Within HSE06, Li2BeSbH [R3m] is found to have a calculated lowest direct bandgap of 2.85 eV and a D_calc of 3.18 g/cm³.

Within r²SCAN, ZnAl2GeN4 [Cmc21] is found to have a calculated lowest direct bandgap of 3.18 eV.

Pb2InSe2Cl [P6_3mc] was studied in r2SCAN+rVV10, where its calculated lowest direct bandgap equals 0.45 eV.

Lu2BeB2O7 [P-42_1m] was studied in HSE06, where its calculated lowest direct bandgap equals 7.18 eV, its D_calc equals 7.30 g/cm³ and its decomposition energy ΔEd (compound minus competing phases) equals 10 meV per atom.

Within HSE06, LiPN2 [I-42d] is found to have a calculated lowest direct bandgap of 6.01 eV.

Cs3GaWO6 [Cmc2_1] was studied in HSE06, where its calculated lowest direct bandgap equals 4.92 eV.

aluminum tantalate [F-43m] was studied in HSE06, where its calculated lowest direct bandgap equals 6.44 eV.

IO2 [C2] was studied in HSE06, where its calculated lowest direct bandgap equals 3.70 eV.

In experiments on ZnF2 (P42/mnm), the band gap is 7.0 eV. zinc fluoride [Pbcn] was studied in HSE06, where its calculated lowest direct bandgap equals 6.28 eV.

Within HSE06, rubidium tetrathiotungstate [Ama2] is found to have a calculated lowest direct bandgap of 2.95 eV.

Within HSE06, W2TcAsSe5 [Cm] is found to have a calculated lowest direct bandgap of 1.55 eV.

Within HSE06, KLaPdO3 [C2/m] is found to have a calculated lowest direct bandgap of 2.57 eV.

Experimentally, KTaO3 (Pm-3m) has a smallest direct gap of 4.15 eV (295 K, spectroscopic ellipsometry). KTaO3 [Pm-3m] was studied in HSE06, where its calculated lowest direct bandgap equals 4.25 eV.

Within r²SCAN, Ag2AlIO6 [R3] is found to have a calculated lowest direct bandgap of 0.89 eV.

Li4NbSe2Br3 [P-6m2] was studied in HSE06+D3, where its calculated lowest direct bandgap equals 1.43 eV, its D_calc equals 4.92 g/cm³ and its decomposition energy ΔEd (compound minus competing phases) equals 35 meV per atom.

K4Te3 [R-3m] was studied in HSE06, where its calculated lowest direct bandgap equals 2.04 eV.

Within PBE0, Fe2O(AsO4) [C2/c] is found to have a calculated lowest direct bandgap of 2.14 eV and a D_calc of 4.61 g/cm³.

Zr2TiVO8 [I-42m] was studied in HSE06, where its calculated lowest direct bandgap equals 2.14 eV.

Na2RuONBr5 [Pnma] was studied in HSE06, where its calculated lowest direct bandgap equals 3.14 eV.

KLaW2O8 [I-4] was studied in HSE06, where its calculated lowest direct bandgap equals 5.72 eV.

calcium nitride fluoride [Fd-3m] was studied in HSE06, where its calculated lowest direct bandgap equals 3.00 eV.

Within HSE06, AuSiP [R3m] is found to have a calculated lowest direct bandgap of 1.58 eV.

Within HSE06, CsGaF3 [Fm-3m] is found to have a calculated lowest direct bandgap of 5.97 eV.

CuPaCl6 [R-3] was studied in HSE06, where its calculated lowest direct bandgap equals 2.46 eV.

Within HSE06, CsRb2Bi [Fm-3m] is found to have a calculated lowest direct bandgap of 1.04 eV.

Within HSE06, Na3MoO3F3 [R3] is found to have a calculated lowest direct bandgap of 5.75 eV.

Within HSE06, Cu3In3Te4I4 [P-4] is found to have a calculated lowest direct bandgap of 1.53 eV.

In the lab, SrZn2P2 (P-3m1) shows a smallest direct gap of 1.89 eV (powder, diffuse reflectance). SrZn2P2 [P-3m1] was studied in HSEsol, where its calculated lowest direct bandgap equals 1.74 eV, its D_calc equals 4.64 g/cm³ and its decomposition energy ΔEd (compound minus competing phases) equals -103 meV per atom.

BaTiTeO6 [P312] was studied in PBE, where its calculated lowest direct bandgap equals 2.33 eV.

CsKO [P4/nmm] was studied in HSE06, where its calculated lowest direct bandgap equals 2.86 eV.

SrLa2Se4 [P2/m] was studied in HSEsol, where its calculated lowest direct bandgap equals 2.15 eV and its D_calc equals 4.90 g/cm³.

NbS2Cl2 [C2/m] was studied in HSE06, where its calculated lowest direct bandgap equals 2.40 eV.